Laboratory data

composition & method & volume of the unit cell [Å³] \\
\hline
Ca2ZnGe2O7 (P-421m, 24 atoms per cell, diffraction) & experiment & 327.8 \\
SmInAu2 (Fm-3m, Z = 4, diffraction) & experiment & 339 \\
Ba2CuWO6 (I4/m, 20 atoms per cell, diffraction) & experiment & 267.4 \\
N (hexagonal, P63/mmc, 4 atoms per cell) & experiment & 93.71 \\
CdS (wurtzite, P63mc, 4 atoms per cell) & experiment & 100.2 \\
AgInS2 (chalcopyrite, I-42d, Z = 4) & experiment & 380.7 \\
CuClLaNb2O7 (tetragonal, P4/mmm, 12 atoms per cell, neutron powder diffraction) & experiment & 176.6 \\
Xe (fcc, Fm-3m, 4 atoms per cell) & experiment & 256 \\
KMgV3Cu4O13 (P21/m, Z = 2, diffraction) & experiment & 533.1 \\
MnC6O4N8H12 (P-1, Z = 1, 293 K, diffraction) & experiment & 312.4 \\
CeCdNi4 (F-43m, 24 atoms per cell, diffraction) & experiment & 353.2 \\
EuTiO3 (perovskite type, Pm-3m, Z = 1) & experiment & 59.18 \\
LuBi (Fm-3m, 8 atoms per cell) & experiment & 233.7 \\
La2Ni7 (hexagonal 2H, Ce2Ni7-type, P63/mmc, 36 atoms per cell, powder XRD) & experiment & 548.6 \\
Si2H6O (P212121, Z = 4, diffraction) & experiment & 470.8 \\
K4VP2S9 (Pna21, 64 atoms per cell, 180 K, diffraction) & experiment & 1675 \\
Tl6TeO6 (R-3, hexagonal axes, Z = 3, diffraction) & experiment & 741.9 \\
CH4N8 (P21, Z = 2, 200 K, diffraction) & experiment & 264.6 \\
K2(VO)(P2O7) (P4bm, 26 atoms per cell) & experiment & 371.3 \\
PrFeSi (PbFCl type, P4/nmm, 6 atoms per cell) & experiment & 114.9 \\
Be3Al2Si6O18 (beryl, P6/mcc, Z = 2) & experiment & 673.7 \\
Ga3Sc (AuCu3 type, Pm-3m, 4 atoms per cell) & experiment & 68.67 \\
Zn3P2 (tetragonal, P42/nmc, 40 atoms per cell) & experiment & 751.2 \\
La2O3 (cubic, Ia-3, 80 atoms per cell, powder, 298 K, minority phase in V-Fe-Ti-Cr-La alloy, 2 at% La, XRD Rietveld refinement) & experiment & 1438 \\